{"formula": "PdAu3", "sg": "I4/mmm", "case": "compare: elements", "xc": "DFT-LDA", "volume V calculated within the local density approximation (LDA) [A^3/atom]": 15.89, "LDA formation energy [eV/atom]": -0.084, "expt.": "PdAu3 (alloy, Fm-3m): formation enthalpy -32 kJ/mol (298 K, direct reaction calorimetry)"}